We ran DFT-r2SCAN on BaLaHf2O6 [P4/mmm] and found that its calculated band gap is 0.00 eV.
We ran r²SCAN+U on SrCu(SO₄)₂ [P1̄, triclinic] and found that its calculated band gap is 2.33 eV.
When Na₂AgCaBr₅ [Cmc2₁, orthorhombic] is calculated with r²SCAN+rVV10, the c-axis hole effective mass is 2.8 m₀, the a-axis hole effective mass is 3.0 m₀ and the hole eff. mass (b direction) is 35 m₀.
When Ca₂CuO₃ [Immm, orthorhombic] is calculated with DFT-r2SCAN (remark: without LO-TO splitting), the maximum zone-center phonon frequency (no LO-TO splitting) is 659 1/cm. Measurements on it find a highest zone-centre phonon of 670 cm⁻¹ (powder, FTIR transmission).
We ran DFT-r2SCAN on a-Co₇₁B₁₅Hf₁₄ (remark: a learned potential made the glass) and found that its density ρ is 9.98 g/cm3.
We ran DFT-r2SCAN on PbPt(PO4)2 [C2/m] and found that its principal EFG component V_zz at the Pb site is -20.4 ×10²¹ V/m², its EFG asymmetry parameter η at the Pb site is 0.29, its principal EFG component V_zz at the P site is -2.93 ×10²¹ V/m² and its EFG asymmetry parameter η at the P site is 0.13.
When La₂PdPt₄Zn₃ [P4̄m2, tetragonal] is calculated with DFT-r2SCAN, the 450 nm reflectance is 48 %, the 550 nm reflectance is 51 %, the 633 nm reflectance is 54 % and the 650 nm reflectance is 55 %.
We ran r²SCAN+rVV10 on C₆H₄CuNO₂ [Fdd2, orthorhombic] and found that its convex hull distance ΔE_hull is 247 meV atom⁻¹, its cohesive energy E_c is 5.26 eV per atom and its density ρ is 2.13 g/cm3.
We ran r²SCAN+rVV10 on the (001) surface of Ba₆As₃P [P2₁/c, monoclinic] (top layer a half layer of Ba₂As₂, then 2 Ba) and found that its surface energy is 0.76 J/m2.
When Zr₄Ga₃ [P6/mmm, hexagonal] is calculated with DFT-r2SCAN, the average Bader volume per Zr atom is 18.4 Å^3 and the average Bader volume per Ga atom is 20.2 Å^3.
When Ba₂Mg₇F₁₈ [P1̄, triclinic] is calculated with DFT-r2SCAN, the atomic volume is 12.2 A^3/atom.
When Ca₂Mg₅P₃N₂ [I4/mmm, tetragonal] is calculated with DFT-r2SCAN, the imaginary part of the dielectric constant due to interband transitions at 0.5 eV is 18, the imaginary part of the dielectric constant due to interband transitions at 0.75 eV is 9.5, the imaginary part of the dielectric constant due to interband transitions at 1 eV is 6.3, the imaginary part of the dielectric constant due to interband transitions at 1.25 eV is 3.6, the imaginary part of the dielectric constant due to interband transitions at 1.5 eV is 2.3 and the imaginary part of the dielectric constant due to interband transitions at 2 eV is 0.51.
We ran DFT-r2SCAN on Zr6WGa2 [P-62m] and found that its real part of the dielectric function at 633 nm is 0.08 and its Im(ε) at 633 nm is 21.
We ran DFT-r2SCAN on LaSc3Ag4 [P4/mmm] and found that its elastic constant C11 is 116 GPa, its elastic constant C12 is 45.3 GPa, its elastic constant C13 is 64.3 GPa, its elastic constant C33 is 106 GPa, its elastic constant C44 is 24.9 GPa and its elastic constant C66 is 18.6 GPa.
We ran DFT-r2SCAN on Ti₆FeIn₂ [Amm2, orthorhombic] and found that its average Bader charge of Ti is 0.88 e, its average Bader charge of Fe is -2.33 e and its average Bader charge of In is -1.49 e.
We ran r²SCAN + SOC on holes in the valence band of GaAlSb₂ [I4̄2d, tetragonal] (remark: The undoped crystal's own electrons and holes change the coefficient by 10 μV/K or more up to 10¹⁸ per cm³ at 900 K, and the second set's often at heavier doping and lower temperature too. Those values hang on the gap, and on giving electrons and holes the same relaxation time. r2SCAN usually makes a gap too narrow. HSE06 gives these bands a gap of 1.23 eV) and found that its Seebeck coefficient S at T = 900 K and doping concentration 1e+18 cm⁻³ is 474 μV K⁻¹, its Seebeck coefficient S at T = 900 K and doping concentration 1e+19 cm⁻³ is 375 μV K⁻¹, its Seebeck coefficient S at T = 900 K and doping concentration 1e+20 cm⁻³ is 196 μV K⁻¹ and its Seebeck coefficient S at T = 900 K and doping concentration 1e+21 cm⁻³ is 80 μV K⁻¹.
We ran DFT-r2SCAN on Zr6CoGe2 [P-62m] and found that its magnetic moment at the Co site is 0.24 μB.
We ran r²SCAN+rVV10 with HSE06 band edges on antisite Te on the Sb sublattice in ScSb₃Te₆ [R3̄m, rhombohedral] (in the growth regime where the defect forms most readily) and found that its E_form (E_F at midgap) is 0.62 eV.
When LuBi₇Zn₁₆V₈O₄₈ [P1, triclinic] is calculated with HSEsol, the atomic volume is 12.6 A^3/atom.
When Ti₂NiIr [Fmmm, orthorhombic] is calculated with DFT-r2SCAN, the density ρ is 10.1 g/cm3.
We ran DFT-r2SCAN on a disordered solid solution of MgTi₀.₆₂₅Ge₀.₃₇₅O₃ [R3̄, rhombohedral] and found that its average Ti–O nearest-neighbor distance is 1.97 Å and its average Ge–O nearest-neighbor distance is 1.92 Å.
We ran DFT-r2SCAN on BaEuCu₂Te₂F₂ [P4mm, tetragonal] and found that its ab-plane effective electron mass is 0.27 m₀ and its electron effective mass along the c axis is 1.5 m₀.
We ran r²SCAN+rVV10 on perovskite BaZrS₃ (300 K) and found that its lattice thermal conductivity along the a axis within a single 100 nm grain is 1.6 W m⁻¹ K⁻¹, its κ_L along b in a single 100 nm grain is 1.8 W m⁻¹ K⁻¹ and its lattice thermal conductivity κ_L of an individual 100 nm crystallite along the c axis is 1.6 W m⁻¹ K⁻¹.
We ran r²SCAN + SOC on cuprite-type Ag₂O (remark: The undoped crystal's own electrons and holes change the coefficient by 10 μV/K or more up to 10¹⁹ per cm³ at 300 K, up to 10²⁰ at 600 K and up to 10²⁰ at 900 K, and the second set's often at heavier doping and lower temperature too. Those values, of which some even have their sign reversed, hang on the gap, and on giving electrons and holes the same relaxation time. r2SCAN usually makes a gap too narrow. HSE06 gives these bands a gap of 0.99 eV) and found that its 300 K conductivity-to-relaxation-time ratio (undoped) is 0.13 ×10¹⁸ per Ω m s, its 600 K conductivity-to-relaxation-time ratio (undoped) is 1.0 ×10¹⁸ per Ω m s and its 900 K conductivity-to-relaxation-time ratio (undoped) is 2.8 ×10¹⁸ per Ω m s.
We ran r²SCAN+rVV10 on Fd-3m LuIr2(110) on Fm-3m Na2O(110) and found that its shortest nearest-neighbor distance across the interface is 2.00 Å and its dipole-induced potential shift at the interface is 3.03 eV.
When K₄InCl₅ [C2/m, monoclinic] is calculated with r²SCAN+rVV10, the nearest-neighbour K–Cl distance is 3.11 Å and the nearest-neighbour In–Cl distance is 3.16 Å.
We ran DFT-r2SCAN on CaMnNiP₂ [I4̄m2, tetragonal] (remark: doubtful: it relaxed to a cell whose proportions differ from the given one's by over 8%) and found that its heat of formation is -0.82 eV per atom.
We ran DFT-r2SCAN on Ba(NO₂)₂·H₂O [P6₅, hexagonal] and found that its heat of formation is -1.12 eV per atom. In experiments on Ba(NO2)2·H2O (P65), the formation enthalpy is -1065 kJ/mol for Ba(NO2)2(H2O) (298.15 K).
When CoPt₈ [I4/mmm, tetragonal] is calculated with DFT-r2SCAN, the magnetic moment is 0.46 Bohr magnetons per atom.
We ran r²SCAN+rVV10 with HSE06 band edges on WSi2N4 on Sb2Te2Se (remark: this method failed a lab check: barrier for holes) and found that its valence band offset (Sb₂Te₂Se relative to WSi₂N₄) is 0.546 eV.
We ran r²SCAN+U on monoclinic Ba₂CoSi₂O₇ and found that its ω_max is 1043 1/cm, its maximum longitudinal phonon frequency at the Gamma point is 1039 1/cm, its phonon band center is 402 1/cm, its Debye temperature from the first moment of the phonon density of states is 771 K, its width of the widest forbidden frequency range between phonon bands is 168 1/cm and its zero-point energy is 74.7 meV atom⁻¹.
When antisite P on the Ge sublattice in chalcopyrite BeGeP₂ is calculated with r²SCAN with HSE06 band edges (remark: further charges may be stable), the unpaired-electron count n_unp at a net charge of +1 is 0.00 and the unpaired-electron count n_unp at a net charge of 0 is 1.